Calculated properties

We ran a Pourbaix diagram (r2SCAN, with tabulated energies of ions and oxides) on Ba2 Bi2 O5 (P21/c, No. 14) (pH: 7) and found that its ΔG_pbx (pH 7, 1.23 V) is 0.39 eV per atom, its atomic fraction lost to dissolution or gas evolution at pH 7 and 1.23 V (excluding O and H) is 50 % and its Pilling–Bedworth ratio for the O-containing solids formed at pH 7 and 1.23 V is 0.5.
We ran a Pourbaix diagram (r2SCAN, with tabulated energies of ions and oxides) on MoAlB MAB phase (Cmcm, No. 63) (pH: 7) and found that its ΔG_pbx (pH 7, 1.23 V) is 6.98 eV per atom and its atomic fraction lost to dissolution or gas evolution at pH 7 and 1.23 V (excluding O and H) is 67 %.